First-principles data

compound; space group; system; functional; remark; result; experimental value
Cs2NaPbF6; Fm-3m; -; r²SCAN; -; calculated band gap 0.4 eV; -
hexagonal Ni3SnIn2; P-6m2; -; PBEsol; -; "lowest optical phonon at the zone centre (negative if imaginary) 78.48 cm⁻¹; resistivity from phonons at 300 K (in the basal plane) 25.03 μΩ cm; resistivity from phonons at 300 K (along c) 4.355 μΩ cm; electron-phonon coupling constant λ 0.186; electrons' mean free path at 300 K 13.46 nm"; -
cubic Zr3TiN4; Pm-3m; -; r²SCAN; -; density of states within about 0.2 eV of the Fermi level 0.392 states/eV per atom; -
cubic Zn4Te3Se; P-43m; -; LDA; doubtful; "mean electronic relative permittivity 8.963; long-wavelength refractive index (mean over directions) 2.994"; -
trigonal TaVC2; P-3m1; -; LDA+SOC; -; "density of states within about 0.2 eV of the Fermi level 0.563 states/eV per atom; mean Fermi velocity 3.332 10⁵ m/s"; -
YMoF6; Fm-3m; -; r²SCAN+U; -; calculated least direct gap 4.94 eV; -
trigonal MnTiBr4; P-3m1; -; r²SCAN+rVV10; -; "largest atomic moment 4.49 μB; magnetisation 0.00 T"; -
fluorite CaF2; -; -; PBE+D3; -; volume 14 Å³ per atom; volume 13.58 Å³/atom (diffraction)
cubic Cs2AgBiBr6; -; -; a symmetry test for piezoelectricity; -; largest piezoelectric shear coefficient 0.0 pC/N; -
beta-PbO2; P4_2/mnm; -; r²SCAN; -; shear modulus 49 GPa; -
orthorhombic ScOsB2; Pnma; -; r²SCAN; -; "density 9.47 g/cm³; cohesive energy 6.87 eV/atom; states at Fermi level 0.32 per eV per atom"; -
orthorhombic LaPt2B2; Fddd; -; r²SCAN; -; volume 16 Å³ per atom; -
tetragonal LaRu2Si2; I4/mmm; -; LAK; -; density of states within about 0.2 eV of the Fermi level 0.413 states/eV per atom; -
rhombohedral Li4AgH3; R-3m; -; vdW-DF3-opt2; -; "lowest optical vibration at Γ 62 cm⁻¹; highest vibration at Γ, without the longitudinal shift 1046 cm⁻¹"; -
tetragonal Ti2Pt2BeSi; P4mm; without spin polarization; r²SCAN+rVV10; -; "density 9.86 g/cm³; cohesive energy 5.80 eV/atom; states at Fermi level 0.479 per eV per atom"; -
orthorhombic BaSiO3; Pna2_1; -; r²SCAN; -; "density 4.40 g/cm³; energy above competing phases 16 meV/atom; cohesive energy 6.27 eV/atom"; BaSiO3 (P212121): density 4.4 g/cm³ (given as specific gravity)
Pb2HgO2F2; C2/m; -; rev-vdW-DF2; -; calculated band gap 2.5 eV; -
hexagonal NiAl3; P-6m2; -; PET-OMAD-S (machine-learned potential); -; "elastic constant C44 31.91 GPa; Poisson's ratio (Hill average) 0.350; longitudinal speed of sound in a polycrystal 6.191 km/s; transverse speed of sound in a polycrystal 2.977 km/s; elastic Debye temperature 411.7 K"; -
rhombohedral CoFe4AlO8; R3m; -; r²SCAN+U; -; volume 10 Å³ per atom; -
tetragonal Np2SnGe2; P4/mbm; -; r²SCAN; -; net moment 0.0 μB per atom; -
orthorhombic LiCu3TiS4; Fmm2; -; HSE06; -; calculated least direct gap 2.79 eV; -
ZrBi; Cmcm; -; PBE; -; energy of formation -0.4 eV per atom; -
Ge2TeSe; -; sheet; PBE; -; "lattice constant a 4.104 Å; lattice constant b 4.365 Å; mean distance to the nearest neighbour 2.621 Å; height between the outermost atoms 2.823 Å"; -
monoclinic CrVBr4; C2/c; transition: Néel; PBE force theorem, Monte Carlo; -; Néel temperature by the force theorem 130 K; -